{"compound": "rhombohedral ordered CdS₀.₄Se₀.₂Te₀.₄", "space_group": "#160", "method": "r2SCAN", "formation energy [eV per atom]": -0.7}
{"compound": "tetragonal BeH₂", "space_group": "#136", "method": "DD-RSH-CAM", "theoretical band gap [eV]": 5.0}
{"compound": "tetragonal ZrGa₂ZnN₄", "space_group": "#121", "method": "r2SCAN", "density [g/cm³]": 5.86, "energy above competing phases [meV/atom]": 102, "cohesive energy [eV/atom]": 4.79}
{"compound": "tetragonal TiLuGe", "space_group": "#129", "method": "r2SCAN", "log moment slope with log volume": 0.49, "hydrostatic bulk modulus [GPa]": 99.7}
{"compound": "tetragonal Zn₂RhTi₃", "space_group": "#99", "method": "HSE06", "density of states within about 0.4 eV of the Fermi level [states/eV per atom]": 0.429}
{"compound": "tetragonal Zn₂Rh₃Nb", "space_group": "#123", "method": "r2SCAN", "field gradient Vzz (Nb) [×10²¹ V/m²]": 4.61, "field gradient's asymmetry (Nb)": 0.00, "quadrupole coupling size (Nb) [MHz]": 35.7, "highest NQR line (Nb) [MHz]": 5.95, "field gradient Vzz (Zn) [×10²¹ V/m²]": -0.45, "field gradient's asymmetry (Zn)": 0.00}
{"compound": "trigonal Mg₃Cd₃S₄Te₂", "space_group": "#156", "method": "PBEsol", "elastic constant C13 [GPa]": 34.44, "elastic constant C33 [GPa]": 83.66, "elastic constant C44 [GPa]": 12.36, "Poisson's ratio (Hill average)": 0.360, "longitudinal speed of sound in a polycrystal [km/s]": 4.141, "transverse speed of sound in a polycrystal [km/s]": 1.934}
{"compound": "Ba2Au", "space_group": "P-3m1", "method": "r²SCAN+rVV10", "states at the Fermi level per eV per atom of its element (Ba 5d)": 0.80, "states at the Fermi level per eV per atom of its element (Au 5d)": 0.023}
{"compound": "SrSiF6", "space_group": "R-3", "system": "on the lattice of CaSiF6", "method": "r2SCAN", "lowest optical phonon at the zone centre (negative if imaginary) [cm⁻¹]": 106.9, "mean electronic relative permittivity": 1.950, "long-wavelength refractive index (mean over directions)": 1.397, "birefringence (extraordinary less ordinary index)": -0.003}
{"compound": "orthorhombic Cu₂Tl₂SiTe₄", "space_group": "#72", "method": "r²SCAN+rVV10", "formation energy [eV per atom]": -0.2}
{"compound": "I4/mmm In(101) on P63/mmc AuSn(0001), fit 2", "method": "r²SCAN+rVV10", "shortest distance across [Å]": 2.70}
{"compound": "KCd2F5", "space_group": "Immm", "method": "DD-PBE0", "theoretical widest gap near the Fermi level [eV]": 8.132, "theoretical gap between filled and empty levels [eV]": 8.132}
{"compound": "tetragonal CoMnLaSi₂ (001)", "space_group": "#119", "system": "outermost layer a half layer of La, subsurface Si", "method": "r2SCAN", "surface energy [J/m²]": 1.6}
{"compound": "hexagonal Cu₃Mg₂Y", "space_group": "#194", "method": "r2SCAN", "resistivity times mean free path along worst axis [×10⁻¹⁶ Ω m²]": 14.4}
{"compound": "triclinic C₃₆H₃₄CoN₂O₆", "space_group": "#2", "method": "r²SCAN+rVV10", "effective density of valence states at 300 K [per cm³]": 4.7e+20, "distance to the next valence band of its spin [eV]": 0.23, "distance to the valence top of the other spin [eV]": 0.51}
{"compound": "triclinic PdAgF₆", "space_group": "#2", "system": "T = 300 K", "method": "r2SCAN", "frequency below which heat is carried in 100 nm grains (50%) [cm-1]": 47, "frequency below which heat is carried in 100 nm grains (90%) [cm-1]": 124}
{"compound": "α-Fe₂O₃", "space_group": "#167", "method": "r²SCAN+U", "bulk modulus [GPa]": 215, "experimental value": "bulk modulus 206.6 GPa (corundum)"}
{"compound": "Nb4SiSb2", "space_group": "I4/mcm", "method": "r2SCAN", "bulk modulus [GPa]": 131}
{"compound": "AlB2-type MnB2", "space_group": "P6/mmm", "method": "r2SCAN", "largest atomic moment [μB]": 2.90, "magnetisation [T]": 0.00, "size of the spin polarisation at Fermi level [%]": 0.00, "lead of parallel spins over the best other order [meV per magnetic atom]": -212, "experimental value": "ordered moment 2.6 μB (powder, for Mn, neutron diffraction), saturation moment per atom 0.0633 μB (AlB2 type)"}
{"compound": "hexagonal PtRhMg₄Ge₂", "space_group": "#187", "method": "r2SCAN", "mean interband ε2 from 800 to 2500 nm": 18}
{"compound": "triclinic Mn₂O₃", "space_group": "#2", "method": "HSE06", "theoretical least direct gap [eV]": 2.64, "experimental value": "band gap 0.45 eV (ζ, perovskite, direct)"}
{"compound": "tetragonal MoTiN₂ (110)", "space_group": "#123", "method": "r2SCAN", "surface energy [J/m²]": 1.1}
{"compound": "orthorhombic FeMnTi", "space_group": "#74", "method": "r2SCAN", "volume [Å³ per atom]": 13}
{"compound": "orthorhombic Rh₂NaH₇", "space_group": "#65", "method": "r2SCAN", "magnetic moment [μB per atom]": 0.0}